When a nanosheet of Sn$_2$SeTe is calculated with PBEsol, the harmonic average of the effective mass of holes over crystal directions is 0.085 m_0.

When ZnP$_2$ (#33) is calculated with HSEsol+SOC (remark: doubtful), the harmonic average of the effective mass of holes over crystal directions is 0.399 m_0. When ZnP2 (P21/c) is measured, the hole mass is 4.27 m_e (along a, exciton reflectivity and transmission spectra).

When NaCaBi (#216) is calculated with mBEEF, the harmonic average of the effective mass of holes over crystal directions is 1.533 m_0.

When ZrMnIrGe (#216) is calculated with PBEsol, the harmonic average of the effective mass of holes over crystal directions is 0.245 m_0, the Voigt–Reuss–Hill shear modulus is 77.25 GPa, the Young's modulus E in the Hill approximation is 207.2 GPa, the C11 is 339.7 GPa and the C12 is 156.7 GPa.

When Zn$_4$Se$_3$Te (#160) is calculated with mBJ, the harmonic average of the effective mass of holes over crystal directions is 0.392 m_0.

When MgZnCd2Te2Se2 (Cm) is calculated with PBEsol+D3(BJ), the harmonic average of the effective mass of holes over crystal directions is 0.203 m_0.

We ran AK13 on MgAgCl$_3$ (#162) (remark: doubtful) and found that its harmonic average of the effective mass of holes over crystal directions is 2.783 m_0.

When Ag$_3$VTe$_4$ (#215) is calculated with LDA, the harmonic average of the effective mass of holes over crystal directions is 0.387 m_0.

When KHCl$_2$ (#166) is calculated with LDA (remark: doubtful), the harmonic average of the effective mass of holes over crystal directions is 1.735 m_0.

When BaPbSn2O6 (P4/mmm) is calculated with LDA (remark: doubtful), the harmonic average of the effective mass of holes over crystal directions is 1.520 m_0.

We ran PBEsol on Ca$_2$MgTe$_2$S (#71) and found that its harmonic average of the effective mass of holes over crystal directions is 0.627 m_0, its Voigt–Reuss–Hill shear modulus is 29.17 GPa, its Young's modulus E in the Hill approximation is 72.56 GPa, its Poisson's ratio ν$_H$ in the Hill approximation is 0.244 and its polycrystalline longitudinal sound velocity is 4.609 km/s.

We ran r2SCAN+D4 on AgCd$_2$GaO$_4$ (#31) (remark: doubtful) and found that its harmonic average of the effective mass of holes over crystal directions is 3.248 m_0.

When Pb$_2$ScTaO$_6$ (#25) is calculated with PBEsol (remark: doubtful), the harmonic average of the effective mass of holes over crystal directions is 0.527 m_0.

We ran HSEsol on CH$_3$Br (#14) (remark: doubtful) and found that its harmonic average of the effective mass of holes over crystal directions is 2.935 m_0.

We ran rVV10 on C10H6Se2 (P-1) and found that its harmonic average of the effective mass of holes over crystal directions is 1.932 m_0.

We ran r2SCAN on HfSiO4 (I41/amd) (+1.5% uniaxial strain along [110]) and found that its harmonic average of the effective mass of holes over crystal directions is 2.355 m_0, its strain energy is 1.248 meV atom⁻¹ and its uniaxial stress (tension positive) is 2.650 GPa.

When SrSnBr$_6$ (#225) is calculated with GLLB-SC (remark: doubtful), the harmonic average of the effective mass of holes over crystal directions is 1.969 m_0.

When Ba$_3$Mg$_3$AsP$_2$H$_3$ (#146) is calculated with PBEsol, the harmonic average of the effective mass of holes over crystal directions is 0.474 m_0, the Voigt–Reuss–Hill shear modulus is 29.17 GPa, the Young's modulus E in the Hill approximation is 71.09 GPa, the C11 is 109.0 GPa and the C12 is 44.94 GPa.

We ran r2SCAN+D3(BJ) on CIn4Cl6O (R3m) (remark: doubtful) and found that its harmonic average of the effective mass of holes over crystal directions is 1.053 m_0.

When LiAlO$_2$ (#194) is calculated with MS2, the harmonic average of the effective mass of holes over crystal directions is 1.156 m_0.

When Ca$_2$WSeO$_8$ (#13) is calculated with PBEsol, the harmonic average of the effective mass of holes over crystal directions is 2.280 m_0.

When Cs$_2$Ga$_2$As$_2$O (#12) is calculated with OFR2 (remark: doubtful), the harmonic average of the effective mass of holes over crystal directions is 0.503 m_0.

We ran PBEsol on Mg$_3$HgZn$_2$S$_2$Se$_4$ (#1) (remark: doubtful) and found that its harmonic average of the effective mass of holes over crystal directions is 0.356 m_0.

When AlGaSTe2 (Cc) is calculated with PBEsol, the harmonic average of the effective mass of holes over crystal directions is 0.431 m_0, the Voigt–Reuss–Hill shear modulus is 17.25 GPa, the Young's modulus E in the Hill approximation is 42.23 GPa, the maximum phonon frequency at Γ (simulation cell) is 456.4 cm^-1, the mixing enthalpy with respect to Imm2 Ga$_2$STe$_2$ and Imm2 Al$_2$STe$_2$ is 2.524 meV atom⁻¹ and the Poisson's ratio ν$_H$ in the Hill approximation is 0.224.